Calculated properties

InTiHf2 in I4/mmm
functional: DFT-r2SCAN
optical absorption per unit volume of a small spherical particle in water between 400 and 700 nm: 15 μm²/μm³
optical absorption per unit volume of a small spherical particle in water between 700 and 1350 nm: 4.7 μm²/μm³

calcium metagermanate wollastonite in P-1, V_O defect, 2i position, fractional coordinates 0.26, 0.32, 0.27
functional: DD-RSH-CAM
remark: further charges may be stable
(+2/0) charge transition level above the VBM: 3.16 eV
(+2/0) charge transition level below the CBM: 4.75 eV

ordered Sr0.5Ca0.5O2 in C2/m
functional: DFT-r2SCAN
mean high-frequency relative permittivity: 3.130
n∞ (orientational average): 1.769

magnesium scandium sulfide in Fd-3m
functional: GW (G₀W₀@r²SCAN)
calculated smallest direct gap: 3.38 eV
spectral weight of the quasiparticle peak at the VBM: 0.76
quasiparticle weight at the conduction band minimum: 0.76
experiment: band gap = 3.0 eV (powder, 300 K, optical)

AlV in P21/m
functional: DFT-r2SCAN
remark: The state that began with all its spins parallel has lost its moments, and lies 128 meV per spin above this order in r2SCAN, which is far less than parallel spins do in the model. So its spins don't follow the model, and none of these values can be relied on; may be wrong, to judge by measurements
antiferromagnetic-to-paramagnetic transition temperature: 2170 K
magnetic ordering temperature in the mean-field approximation: 2800 K
Curie–Weiss temperature: -1890 K
magnon band width: 817 meV
maximum magnon velocity: 230 km s⁻¹

Al2Eu3As4 in C2/c, (110) face, top layer AlAs, then Eu
functional: r²SCAN+rVV10
perpendicular relaxation of the outermost aluminum atoms away from the slab's central plane: -0.44 Å
perpendicular relaxation of the outermost arsenic atoms away from the slab's central plane: 0.19 Å

AgCuPtMg3Y3 in P-6
functional: DFT-r2SCAN
optical absorption per unit volume of a small spherical particle in water between 400 and 700 nm: 25 μm²/μm³
optical absorption per unit volume of a small spherical particle in water between 700 and 1350 nm: 5.3 μm²/μm³

B20 RuGe in P213
functional: HISS
calculated Eg^dir: 0.955 eV
experiment: band gap = 0.15 eV (B20 cubic, ceramic, electrical resistivity)